DFT results

Compound; Symmetry; System; Theory; Remark; Result; expt.
CdZn2S3; Cc; holes; r²SCAN+SOC; -; "Seebeck coefficient S at T = 600 K and doping concentration 1e+18 cm⁻³ 691 μV K⁻¹; Seebeck coefficient S at T = 600 K and doping concentration 1e+19 cm⁻³ 493 μV K⁻¹; Seebeck coefficient S at T = 600 K and doping concentration 1e+20 cm⁻³ 298 μV K⁻¹; Seebeck coefficient S at T = 600 K and doping concentration 1e+21 cm⁻³ 123 μV K⁻¹"; -
a-HZO (Zr:Hf = 87:13); -; -; r²SCAN+rVV10; a learned potential made the glass; material density 6.07 g/cm³; -
Zn3S2Te; I-4m2; -0.5% uniaxial strain parallel to [001]; DFT (r2SCAN); -; "orientation-averaged phonon thermal conductivity at room temperature 12.40 W/m-K; in-plane (⊥ c) lattice thermal conductivity at room temperature 14.23 W/m-K; Tr(κL)/3 at room temperature with zero isotopic mass variance 13.05 W/m-K"; -
Pt6Y2Si; R-3m; -; PET-OMAD-S (machine-learned potential); without LO-TO splitting; ω_max(Γ) 472 cm^-1; -
Ti8C3N4; C2/m; -; DFT (r2SCAN); -; K0 256 GPa; -
PtLaSr; P4/mmm; -; DFT (r2SCAN); -; "unscreened free-electron (Drude) plasma energy 3.47 eV; minimum Drude plasma frequency over polarization directions 2.90 eV; lowest volume plasmon energy Ep 10.70 eV; quasi-static Q_LSPR (−ε1/ε2) at 633 nm 0.47; solar energy absorption of an opaque layer 45 %; daylight transmittance of a 10 nm film 43 %"; -
Y2NiIr; P21/m; -; DFT (r2SCAN); -; "volume-normalised absorption cross-section of a small spherical particle in water over 400–700 nm 15 μm²/μm³; volume-normalised absorption cross-section of a small spherical particle in water over 700–1350 nm 4.0 μm²/μm³"; -
GaCr3Mn2S8; R-3m; -; WC; -; largest atomic spin magnetic moment 4.371 μ_B; -
purple plague (AuAl2); Fm-3m; -; r²SCAN+D4; -; cell volume per atom 17.9 A^3/atom; volume 18.00 Å³/atom (diffraction)
Li2GeO3; Cmc21; -; DFT (r2SCAN); -; "spontaneous polarization Ps 78.7 μC/cm2; upper limit of the energy barrier to polarisation reversal 52.5 meV atom⁻¹; polar well depth ΔE per atom (upper bound) 52.5 meV atom⁻¹; upper bound on the ideal switching field 24.8 MV/cm; energy of the nonpolar reference structure relative to the polar phase 52.5 meV atom⁻¹"; -
Ga2Pd4La; P42/mnm; -; DFT (r2SCAN); -; "volume-normalised absorption cross-section of a small spherical particle in water over 400–700 nm 16 μm²/μm³; volume-normalised absorption cross-section of a small spherical particle in water over 700–1350 nm 5.4 μm²/μm³"; -
Al2Ga4N5P; R3; As(N) (site 3 of 3), 1 in every 10 substituted; DFT-PBEsol; -; "computed largest eigenvalue gap in the neighborhood of the Fermi level 0.507 eV; computed gap between the highest occupied and lowest unoccupied levels 0.507 eV"; -
GaO (gallium monoxide); Pbca; -; DFT (r2SCAN); -; electronic dielectric permittivity εel (r2SCAN meta-GGA) 4.21; -
GaMn2Ge; I4mm; -; DFT (r2SCAN); -; "germanium 4s occupation number per atom 1.5; centroid of the occupied Ge 4s PDOS (EF = 0) -8.77 eV; germanium 4p occupation number per atom 2.9; centroid of the occupied Ge 4p PDOS (EF = 0) -3.79 eV"; -
Sc3As2; Pnma; -; DFT (r2SCAN); -; "reflectance (λ = 450 nm) 40 %; reflectance (λ = 550 nm) 35 %; reflectance (λ = 633 nm) 32 %; reflectance (λ = 650 nm) 32 %"; -
calcium fluoride (110) covered by silicon(110), lattice match 2; -; -; r²SCAN+rVV10; -; "ideal work of separation (W_sep) 0.896 J/m2; shortest distance across the interface 1.79 Å; interface dipole 3.51 eV"; -